{"formula": "Al2Zr3Te8Cl2", "sg": "P-3m1", "case": "element: Te", "xc": "DFT (r2SCAN)", "average Te 3d5/2 screening shift [eV]": 0.75}
{"formula": "FeAu", "sg": "P4/mmm", "xc": "DFT (r2SCAN)", "maximum local magnetic moment [μB]": 3.21, "saturation magnetisation μ_0M_s [T]": 1.21, "spin polarization ratio at the Fermi energy (absolute value) [%]": 51, "energy advantage of parallel spin alignment over the best alternative arrangement [meV per magnetic atom]": 47, "experiment": "FeAu (P4/mmm): ordered moment = 2.5 μB (film, for Fe)"}
{"formula": "Be", "sg": "P63/mmc", "case": "at 1.5 GPa", "xc": "r2SCAN+D4", "density of states within about 0.2 eV of the Fermi energy [states/eV per atom]": 0.055}
{"formula": "NaCaScF6", "sg": "P-6", "xc": "DFT (r2SCAN)", "ΔE_f [eV per atom]": -4.0}
{"formula": "zinc blende AlAs", "case": "under uniaxial strain of +1.5% in the [110] direction", "xc": "DFT (PBEsol)", "cell volume per atom [Å³ per atom]": 23, "experiment": "unstrained AlAs (F-43m): volume = 22.67 Å³/atom (diffraction)"}
{"formula": "HfTaHg5Te", "sg": "P4/nmm", "xc": "r2SCAN+rVV10", "ΔE_f [eV per atom]": -0.2}
{"formula": "CdSnAs2", "sg": "Aem2", "xc": "DFT (LDA)", "ΔE_f [eV per atom]": -0.1, "experiment": "CdSnAs2 (I-42d): formation enthalpy = -60.7 kJ/mol, or -0.157 eV/atom"}
{"formula": "TiNbC2", "sg": "R-3m", "xc": "DFT (LDA)", "theoretical energy band gap [eV]": 0.0}
{"formula": "LiSr(CO3)F", "sg": "P-6", "xc": "DFT (r2SCAN)", "cell volume per atom [Å³ per atom]": 12}
{"formula": "CuNiAl3", "sg": "P3m1", "xc": "DFT (PBEsol)", "C33 [GPa]": 294.2, "C44 [GPa]": 87.03, "direction-averaged Drude plasma frequency [eV]": 5.664, "in-plane Drude plasma frequency [eV]": 5.971, "intraband plasma energy for polarisation parallel to the c axis [eV]": 4.995, "orientation-averaged ρλ product [10⁻¹⁶ Ω m²]": 14.42}
{"formula": "Cs3GaWO6", "sg": "P2/m", "xc": "DFT (r2SCAN)", "ΔE_f [eV per atom]": -2.2}
{"formula": "Tl6SnI10", "sg": "P-31m", "xc": "r2SCAN+rVV10", "net magnetic moment μ [Bohr magnetons per atom]": 0.0}
{"formula": "MgCdSe2", "sg": "R-3m", "xc": "DFT (PBEsol)", "remark": "without LO-TO splitting", "maximum zone-center phonon frequency (no LO-TO splitting) [cm-1]": 249}
{"formula": "KGa2AlF6", "sg": "Fm-3m", "xc": "hybrid DFT (HSE06)", "theoretical minimum direct energy gap [eV]": 5.43}
{"formula": "orthorhombic ZnGeN2", "sg": "Pna2_1", "xc": "DFT (r2SCAN)", "ε(0)": 10}
{"formula": "MnCo2", "sg": "P-3m1", "case": "(0001) surface, 11.8 Å film", "xc": "DFT (PBEsol)", "remark": "doubtful", "density of states within about 0.2 eV of the Fermi energy [states/eV per atom]": 1.577}